{"formula": "Ti4Fe", "sg": "I4/mmm", "xc": "r2SCAN meta-GGA", "states at the Fermi level per eV per atom of its element (Ti 3d)": 0.81, "states at the Fermi level per eV per atom of its element (Fe 3d)": 0.34}
{"formula": "MoSeS", "sg": "No. 187", "case": "300 K", "xc": "r²SCAN+rVV10", "median speed (heat carriers along the worst direction) [km/s]": 1.5, "median lifetime (heat carriers along the worst direction) [ps]": 88}
{"formula": "CV2", "sg": "P-3m1", "experimental value": "CV2 (Pbcn): volume = 10.99 Å³/atom (diffraction)", "xc": "HISS", "volume [Å³ per atom]": 10.3}
{"formula": "BaS₃", "sg": "No. 18", "xc": "r²SCAN+rVV10", "hole mass (along b) [m_e]": 1.5, "hole mass (along c) [m_e]": 1.7, "hole mass (along a) [m_e]": 4.0}
{"formula": "Zr₂PdS₄", "sg": "No. 227", "xc": "r2SCAN meta-GGA", "field gradient's asymmetry (S)": 0.00, "quadrupole coupling size (S) [MHz]": 4.04, "highest NQR line (S) [MHz]": 2.02}
{"formula": "Zr₃PN", "sg": "No. 63", "xc": "r2SCAN meta-GGA", "interband ε2 (0.5 eV)": 44, "interband ε2 (0.75 eV)": 44, "interband ε2 (1 eV)": 42, "interband ε2 (1.25 eV)": 32, "interband ε2 (1.5 eV)": 28, "interband ε2 (2 eV)": 20}
{"formula": "P-6m2 TaN(10-10) on F-43m InSb(100)", "xc": "r²SCAN+rVV10 with HSE06 band edges", "remark": "this method failed a lab check: a barrier's change between two metals on one substrate", "electron barrier [eV]": -0.35, "hole barrier [eV]": 0.43}
{"formula": "Li2CaSiSe4", "sg": "I-4", "xc": "HSE06 hybrid DFT", "calculated band gap [eV]": 3.63}
{"formula": "FeSO₄F", "sg": "No. 15", "case": "300 K", "xc": "r²SCAN+U", "frequency below which heat is carried in 100 nm grains (50%) [cm-1]": 81}
{"formula": "W₂BiTlO₈", "sg": "No. 15", "xc": "HSE06 hybrid DFT", "calculated least direct gap [eV]": 3.85, "calculated band gap with spin-orbit coupling [eV]": 3.56, "calculated least direct gap with spin-orbit coupling [eV]": 3.61}
{"formula": "P4/nmm CuMnAs(100) on R-3m Ba3Nb2O8(01-12)", "xc": "r²SCAN+rVV10", "remark": "this method failed a lab check: work of separation", "work of separation [J/m²]": 0.98}
{"formula": "Ba₃As₂", "sg": "No. 122", "xc": "r²SCAN+rVV10", "electron mass (in the ab plane) [m_e]": 0.94, "electron mass (along c) [m_e]": 0.28}
{"formula": "W₆MoNb", "sg": "No. 47", "case": "SL with (m, n) = (1, 1)", "xc": "DFT (PBEsol)", "formation energy [eV per atom]": -0.04}
{"formula": "NpPb₂NaTe₄", "sg": "No. 10", "xc": "r²SCAN+rVV10", "electron mass (along b) [m_e]": 2.1, "electron mass (at 5° from [101]) [m_e]": 3.4, "electron mass (at 6° from [10−1]) [m_e]": 32}
{"formula": "UNiNaS₃", "sg": "No. 63", "xc": "r2SCAN meta-GGA", "band centre from the Fermi level (filled shells, S 3p) [eV]": -3.72}
{"formula": "GaFe₃Zn₂O₈", "sg": "No. 166", "xc": "r²SCAN+U", "magnetic moment [μB per atom]": 0.00}
{"formula": "Ru₅CoTa₂", "sg": "No. 139", "case": "under an applied pressure of 1.5 GPa", "xc": "r²SCAN+SOC", "volume [Å³ per atom]": 14.0}
{"formula": "IrYBa₃O₆", "sg": "No. 167", "xc": "r2SCAN meta-GGA", "rms displacement along one axis at 298 K (Ba) [Å]": 0.079, "rms displacement along one axis at 298 K (Y) [Å]": 0.065, "rms displacement along one axis at 298 K (Ir) [Å]": 0.059, "rms displacement along one axis at 298 K (O) [Å]": 0.085}
{"formula": "Sc₄P₃S", "sg": "No. 65", "xc": "r2SCAN meta-GGA", "longest distance from Sc to its first shell of neighbours [Å]": 2.675}
{"formula": "MnZnBr₄", "sg": "No. 166", "xc": "HSE06 hybrid DFT", "sizes of the largest moments within atomic spheres (Mn) [μB]": 4.54}
{"formula": "Sr4Nb3O10(PO4)", "sg": "P1", "xc": "r2SCAN meta-GGA", "volume [Å³ per atom]": 13.7}
{"formula": "jimboite (Mn₃B₂O₆)", "xc": "r²SCAN+U", "mean Bader charge (Mn) [e]": 1.56, "mean Bader charge (B) [e]": 2.40, "mean Bader charge (O) [e]": -1.58}
{"formula": "InRh₂Ti₂", "sg": "No. 127", "xc": "r2SCAN meta-GGA", "field gradient Vzz (In) [×10²¹ V/m²]": 9.46, "field gradient's asymmetry (In)": 0.00, "quadrupole coupling size (In) [MHz]": 177, "highest NQR line (In) [MHz]": 29.4}
{"formula": "Rh₇B₃", "sg": "No. 186", "xc": "r2SCAN meta-GGA", "field gradient Vzz (B) [×10²¹ V/m²]": -0.64, "field gradient's asymmetry (B)": 0.03, "quadrupole coupling size (B) [MHz]": 0.633, "highest NQR line (B) [MHz]": 0.317}